{"compound": "KInSe₂", "space_group": "I4/mcm", "system": "fixed TlInSe₂ cell", "method": "DFT-LDA", "lowest q = 0 optical phonon frequency ν_opt (minus sign if imaginary) [cm^-1]": 62.21}
{"compound": "H4MnO2Br2", "space_group": "C2/m", "method": "RPBE", "maximum local spin moment [μB]": 4.428}
{"compound": "NaInS2", "space_group": "R-3m", "experimental value": "band gap = 2.3 eV", "method": "evGW0", "calculated E_gap [eV]": 3.4}
{"compound": "Li₄Sm₃Ge₄", "space_group": "Immm", "method": "GGA-PBE", "ρ_calc [g/cm³]": 5.88, "formation energy with respect to competing phases [meV/atom]": -10, "Fermi-level density of states [per eV per atom]": 0.25}
{"compound": "Ca₂YH₇", "space_group": "Immm", "method": "GGA-PBE", "net magnetization [μB/atom]": 0.0}
{"compound": "YOF", "space_group": "P2₁/c", "method": "an estimate of Ce³⁺'s light (PBEsol ΔSCF and a learned potential's force constants, scaled to measurement)", "estimated Ce³⁺ 5d→4f emission energy [eV]": 3.38}
{"compound": "ordered RbTa₀.₅Nb₀.₅O₃", "space_group": "C2/m", "method": "r2SCAN meta-GGA", "ρ_calc [g/cm³]": 5.39, "formation energy with respect to competing phases [meV/atom]": 4, "atomisation energy per atom [eV atom⁻¹]": 6.08}
{"compound": "zinc-blende SiC", "experimental value": "hole mass = 0.45 m_e (3C)", "method": "TPSS", "directionally averaged hole effective mass (harmonic mean) [m₀]": 0.508}